Calculated properties

When K2ReF6 (space group P-3m1) is calculated with r²SCAN, the formation energy is -2.8 eV per atom.
We ran r²SCAN+rVV10 on a random alloy of CdS0.114Se0.886 (space group P63mc) and found that its formation energy is -0.7 eV per atom.
We ran r²SCAN+U on Rb2CoTe3O12 (space group P-1) and found that its formation energy is -1.3 eV per atom.
We ran r²SCAN on La2TiIr4P3 (space group P-4m2) and found that its formation energy is -1.1 eV per atom.
When Sc2AlP3 (space group C222) is calculated with GGA-PBEsol, the formation energy is -0.7 eV per atom.
When Ca5VN5 (space group Pbcm) is calculated with r²SCAN, the formation energy is -1.3 eV per atom.
When TmYBi2 (space group P-3m1) is calculated with r²SCAN, the formation energy is -1.0 eV per atom.
We ran r²SCAN on CeCoGe (space group P4/nmm) and found that its formation energy is -0.6 eV per atom.
We ran vdW-DF-cx on HfAu (space group P4/nmm) and found that its formation energy is -0.6 eV per atom.
We ran revPBE on B31 RhGe and found that its formation energy is -0.5 eV per atom. Experiment gives it a formation enthalpy of -110 kJ/mol (by direct synthesis calorimetry).
When As2Te3 (space group Cm) is calculated with r²SCAN+rVV10, the formation energy is 0.0 eV per atom. In experiments on As2Te3 (C2/m), the formation enthalpy is -9 kcal/mol (298 K).
We ran r²SCAN+D4 on La2InCuSi2 (space group P-6m2) and found that its formation energy is -0.6 eV per atom.
We ran GGA-PBEsol on Y3CuAl3Ge2 (space group P-62m) and found that its formation energy is -0.7 eV per atom.
We ran HSE on FeIr4Zn2Sn (space group P4/mmm) (remark: doubtful: it includes the strain energy of another functional's geometry) and found that its formation energy is -0.4 eV per atom.
When MgPd5P2 (space group Immm) is calculated with r²SCAN, the formation energy is -0.5 eV per atom.
We ran r²SCAN+rVV10 on La2MnSnSe5 (space group Cmc21) and found that its formation energy is -1.6 eV per atom.
We ran r²SCAN on YFe2As2 (space group I4/mmm) and found that its formation energy is -0.6 eV per atom.
We ran r²SCAN+U on SrCoRuO5 (space group C2/c) and found that its formation energy is -1.8 eV per atom.
We ran LDA on Li2Ni3Si (space group R-3m) and found that its formation energy is -0.4 eV per atom.
When NiCoMnMo4B7N7SeS7Cl6 (space group P3) is calculated with r²SCAN+rVV10, the formation energy is -1.2 eV per atom.
When a disordered solid solution of Ni0.125Mg0.875WO4 (space group P2/c) is calculated with r²SCAN+U, the formation energy is -2.5 eV per atom.
We ran r²SCAN+rVV10 on Tl2S (space group R3) and found that its formation energy is -0.4 eV per atom. In experiments on Tl2S (anti-CdI2 type), the formation enthalpy is -97 kJ/mol.
We ran r²SCAN+rVV10 on Cs2LiCdSb2 (space group Ibam) and found that its formation energy is -0.6 eV per atom.
When Zr3IrRh2Zn3 (space group P-62m) is calculated with MACE-MPA-0 (machine-learned potential), the formation energy is -0.6 eV per atom.
We ran r²SCAN+rVV10 on Ag2SbTe2Se (space group Cmc21) and found that its formation energy is 0.0 eV per atom.
We ran r²SCAN on Y3Ag2Ga (space group P4/mmm) and found that its formation energy is -0.4 eV per atom.
When Ca2Cu4Ga3Ge (space group P-4m2) is calculated with r²SCAN, the formation energy is -0.3 eV per atom.
We ran r²SCAN on Ce2UTaN6 (space group P21/c) and found that its formation energy is -1.6 eV per atom.
When BaMnPd6 (space group Fm-3m) is calculated with r²SCAN, the formation energy is -0.2 eV per atom.
We ran r²SCAN on SrRhGa4 (space group Cmcm) and found that its formation energy is -0.5 eV per atom.
We ran LDA on GaAlSe2 (space group Pnma) (remark: doubtful: it includes the strain energy of another functional's geometry) and found that its formation energy is -0.6 eV per atom.
We ran r²SCAN+D3(BJ)-ATM on AgSnBi (space group I4mm) and found that its formation energy is 0.2 eV per atom.